First-principles data

Crystal; Space group; Case; Functional; Volume [Å³ per atom]; lab value
hexagonal Mg2ZnBN3; P63/mmc, #194; -0.75% biaxial strain parallel to (0001); r²SCAN; 11.9; -
LiBaSbCl6; P312; -; r2SCAN+rVV10; 28.8; -
hexagonal intermetallic Sr2Zn3Al; P-6m2, #187; +1% biaxial strain parallel to (11-20); r²SCAN; 25.9; -
trigonal francium lithium chromium fluoride Fr2LiCrF6; P-3m1, #164; -; r2SCAN+U; 17.9; -
SnSe; I4/m; at 2 GPa; PET-OMat-S (machine-learned potential); 31.1; SnSe (Fm-3m) at ambient pressure: volume 27.27 Å³/atom (diffraction)
tetragonal lanthanum nickel silicide LaNi4Si4; I4/m, #87; -; r²SCAN; 14.7; -
corundum (Al2O3); -; -; B3LYP; 8.6; volume 8.50 Å³/atom (diffraction)
trigonal titanium tungsten nitride TiWN2; P3m1, #156; -; GGA-PBEsol; 11.7; -
monoclinic Sn2SeSO10; C2, #5; at 3 gigapascals; GGA-PBEsol; 13.2; -
monoclinic CaGe3Se4; Pm, #6; -; r²SCAN; 24.8; -
tetragonal MgAg2SiTe4; I-4, #82; -; AM05; 30.7; -
Sr2Re6S11; R-3c; -; r²SCAN; 20.1; -
tetragonal intermetallic VZnGa2; I-4m2, #119; -; PET-OMAD-S (machine-learned potential); 14.0; -
TiV2Se4; C2/m; -; r²SCAN; 19.8; -
triclinic lanthanum silver gold oxide La2AgAuO4; P-1, #2; SL with (m, n) = (1, 1); GGA-PBEsol; 17.8; -
tetragonal intermetallic BaCo2Ga2; I4/mmm, #139; -; PET-OMat-S (machine-learned potential); 20.6; -